Simulation summary

According to r2SCAN+rVV10 and HSE06, CsSmMnSe3 in Cmcm, #63 has an optical permittivity ε_opt of 4.95, a lattice contribution to the permittivity ε_latt of 5.11, a refraction index of 2.22, a refractive index anisotropy (Δn) of 0.328, a normal-incidence reflectivity from ε_∞ of 0.144 and an α_e of 25.3 Å³ per formula unit.

At the PBEsol+U level, alpha-Sr2VO4 shows an optical permittivity ε_opt of 5.26, a lattice contribution to the permittivity ε_latt of 37.9, a refraction index of 2.29, a refractive index anisotropy (Δn) of 0.060, a normal-incidence reflectivity from ε_∞ of 0.154 and an α_e of 12.9 Å³ per formula unit. In experiments on it, the electronic permittivity is 5.83 (polycrystal, 280 K, Lorentz fit to infrared reflectivity).

At the HSE level, Np(PO4)F in P21/c, #14 shows an optical permittivity ε_opt of 3.22, a refraction index of 1.80, a refractive index anisotropy (Δn) of 0.083, a normal-incidence reflectivity from ε_∞ of 0.081 and an α_e of 9.67 Å³ per formula unit.

According to r2SCAN and HSE06, AgAlCr4Se8 in F-43m has an optical permittivity ε_opt of 9.02, a lattice contribution to the permittivity ε_latt of 2.18, a refraction index of 3.00, a refractive index anisotropy (Δn) of 0.000, a normal-incidence reflectivity from ε_∞ of 0.250 and an α_e of 52.3 Å³ per formula unit.

According to r2SCAN and r2SCAN+rVV10, CsGaS3 in P21/c, #14 has an optical permittivity ε_opt of 3.90, a lattice contribution to the permittivity ε_latt of 3.54, a refraction index of 1.97, a refractive index anisotropy (Δn) of 0.214, a normal-incidence reflectivity from ε_∞ of 0.107 and an α_e of 16.6 Å³ per formula unit.

According to HSE, AgCuAl2Te4 in I-4 has an optical permittivity ε_opt of 7.55, a refraction index of 2.75, a refractive index anisotropy (Δn) of 0.007, a normal-incidence reflectivity from ε_∞ of 0.218 and an α_e of 37.4 Å³ per formula unit.

At the HSE level, TaO(PO4) in Pnma shows an optical permittivity ε_opt of 3.18, a refraction index of 1.78, a refractive index anisotropy (Δn) of 0.071, a normal-incidence reflectivity from ε_∞ of 0.079 and an α_e of 10.3 Å³ per formula unit.

According to r2SCAN and r2SCAN+rVV10, Sr3Te2S in P-3m1 has an optical permittivity ε_opt of 5.11, a lattice contribution to the permittivity ε_latt of 5.50, a refraction index of 2.26, a refractive index anisotropy (Δn) of 0.013, a normal-incidence reflectivity from ε_∞ of 0.149 and an α_e of 27.7 Å³ per formula unit.

At the HSE level, KSr(CO3)F (potassium strontium carbonate fluoride) in P-6m2, #187 shows an optical permittivity ε_opt of 2.20, a refraction index of 1.48, a refractive index anisotropy (Δn) of 0.106, a normal-incidence reflectivity from ε_∞ of 0.038 and an α_e of 7.66 Å³ per formula unit. When it is measured, the size of the birefringence is 0.1049 (at 1064 nm, refractive indices measured at five wavelengths).

According to r²SCAN, Ca2MgSi2O7 (dicalcium magnesium disilicate) in P21/c, #14 has an optical permittivity ε_opt of 2.81, a lattice contribution to the permittivity ε_latt of 9.30, a refraction index of 1.68, a refractive index anisotropy (Δn) of 0.014, a normal-incidence reflectivity from ε_∞ of 0.064 and an α_e of 13.3 Å³ per formula unit. Experiment gives Ca2MgSi2O7 (akermanite, P-421m) a refractive index of 1.65 (at 589 nm, single value) and a size of the birefringence of 0.007 (at 589 nm).

At the HSE level, In3PS3 in Pmn21, #31 shows an optical permittivity ε_opt of 6.02, a refraction index of 2.45, a refractive index anisotropy (Δn) of 0.040, a normal-incidence reflectivity from ε_∞ of 0.177 and an α_e of 27.4 Å³ per formula unit.

According to r²SCAN, Ba2Ag2TeSeF2 in P4mm, #99 has an optical permittivity ε_opt of 5.37, a lattice contribution to the permittivity ε_latt of 8.48, a refraction index of 2.32, a refractive index anisotropy (Δn) of 0.290, a normal-incidence reflectivity from ε_∞ of 0.158 and an α_e of 27.0 Å³ per formula unit.